| formula | symmetry | case | theory | V/N [Å³ per atom] | measured |
|---|---|---|---|---|---|
| NiIr<sub>2</sub>Sn<sub>4</sub> | R-3m | - | r2SCAN | 19.7 | - |
| Li2SrNiH8 | P-3m1 | - | r2SCAN | 9.3 | - |
| CuW<sub>2</sub>Cl<sub>10</sub> | P-1 | - | r2SCAN+U+rVV10 | 24.2 | - |
| Pd<sub>4</sub>PtAg<sub>5</sub> | P-1 | - | r2SCAN | 16.0 | - |
| CaTeO3 | P21 | - | r2SCAN+rVV10 | 16.6 | volume 17.48 Å³/atom (diffraction) |
| magnesium boron nitride | P4/mmm | +1.5% uniaxial strain parallel to [001] | vdW-DF2 | 11.6 | unstrained Mg3BN3 (P63/mmc): volume 12.46 Å³/atom (diffraction) |
| SrNbNO2 | P4mm | - | r2SCAN+D3(BJ)-ATM | 13.8 | - |
| β-arsenic telluride | - | (0001) plane strained biaxially by +0.8% | LDA | 26.7 | unstrained As2Te3 (C2/m): volume 28.47 Å³/atom (diffraction) |
| Ti<sub>5</sub>VC<sub>3</sub> | Cmmm | - | r2SCAN | 12.8 | - |
| Sr2LaNi | P4mm | - | PET-OMat-S (machine-learned potential) | 35.2 | - |
| LaGaSb2 | C2221 | - | r2SCAN+rVV10 | 27.5 | - |
| AgZn2InTe4 | I-42m | - | r2SCAN+rVV10 | 30.8 | - |
| C<sub>10</sub>H<sub>9</sub>BrN<sub>2</sub>O<sub>3</sub> | P-1 | - | r2SCAN+rVV10 | 10.0 | - |
| CaPdPtIn | F-43m | - | r2SCAN | 18.9 | - |
| FeIr<sub>4</sub>Si<sub>2</sub> | R-3m | - | PET-OMat-S (machine-learned potential) | 14.1 | - |
| ScHf(CN<sub>2</sub>)<sub>2</sub>N | P6<sub>3</sub>/mmc | - | r2SCAN+rVV10 | 13.3 | - |